compound & space group & lab value & functional & calculated energy band gap [eV] \\
\hline
PuSBr & Pmmn & - & r2SCAN+rVV10 & 0.72 \\
In & I4/mmm & band gap 0 eV (a metal, no gap) & HSE12s & 0.00 \\
ScMg2 & Cmcm & - & r2SCAN & 0.00 \\
HfPt2Ga & P63/mmc & - & SCAN & 0.00 \\
CsRbHfBr4I2 & Cm & - & rSCAN & 3.01 \\
lead(II) oxide & Pmn21 & PbO (α, P4/nmm): band gap 1.96 eV (direct) & rev-vdW-DF2 & 1.71 \\
Hf3ZrN2Te2 & P3m1 & - & HSE06 & 0.00 \\
Tl2AgTaS4 & P21/c & - & r2SCAN+rVV10 & 2.22 \\